Simulation summary

[r2SCAN meta-GGA] Mo2Ni3Pt3 (Immm): E_f = -0.15 eV per atom
[r2SCAN meta-GGA] tetragonal Ga₂CuPtSr (P4/nmm, no. 129), +1.5% (001) biaxial strain: volume per atom = 19.5 A^3/atom
[HSE06 hybrid DFT] orthorhombic Cd₂Mg₂Cs₄Sb₃As (Fmm2, no. 42), under 0.5 GPa: calculated smallest direct gap = 0.949 eV
[r2SCAN meta-GGA] tetragonal Al₆Co₄NbTa (I4/mmm, no. 139): lowest q = 0 optical phonon frequency ν_opt (minus sign if imaginary) = 124.8 cm-1
[vdW-DF2] tetragonal Cu₉Pd₂Rh (P4/mmm, no. 123): density of states within about 0.4 eV of the Fermi energy = 0.550 states/eV per atom
[DFT-LDA] cubic AlFe (Pm-3m, no. 221): density of states within about 0.4 eV of the Fermi energy = 1.243 states/eV per atom, spin polarization near E_F = -48.21 %, highest spin moment of any atom = 0.662 μ_B [expt.: ordered moment 0 μB (for Fe)]
[r2SCAN+rVV10 with HSE06 band edges] tetragonal TmOI (P4/nmm, no. 129), native Tm interstitial, in the growth limit that most favours this defect: ΔE_f(q = +3) with the Fermi energy at the VBM = -4.00 eV, ΔE_f(q = +2) with the Fermi energy at the VBM = -2.39 eV, ΔE_f(q = +1) with the Fermi energy at the VBM = 0.55 eV, ΔE_f(q = 0) with the Fermi energy at the VBM = 3.88 eV, ΔE_f(q = -1) with the Fermi energy at the VBM = 7.63 eV
[r2SCAN+rVV10 with HSE06 band edges] orthorhombic Sn₂Ca₅As₆ (Pbam, no. 55), Al atom occupying a Sn lattice site, in the growth limit that most favours this defect: defect formation energy with E_F halfway between the VBM and CBM = -0.09 eV
[r2SCAN meta-GGA] rhombohedral Re₅NbTa₄ (R-3m, no. 166), (10-11) face: surface formation energy = 3.75 J/m²
[r2SCAN meta-GGA] orthorhombic RhZr₃C (Cmcm, no. 63): bare Drude plasma energy = 2.82 eV, lowest bare plasma energy over all polarisations = 2.17 eV, lowest plasmon energy = 14.71 eV, localized surface plasmon resonance quality factor −ε_1/ε_2 at 633 nm = 0.05, solar energy absorption of an opaque layer = 43 %, daylight transmittance of a 10 nm film = 26 %
[r2SCAN meta-GGA] triclinic W₂CuNdO₈ (P-1, no. 2): shear modulus = 42.1 GPa, modulus of elasticity in tension = 109 GPa, Poisson's ratio σ = 0.30, D_calc = 7.16 g/cm³, bulk modulus (K) = 79.6 GPa, universal anisotropy index A^U = 1.9
[r2SCAN meta-GGA] rhombohedral NbSr₃Ba₃O₈ (R-3m, no. 166) (remark: may be too low, without LO-TO splitting): frequency of the highest phonon mode = 631 cm-1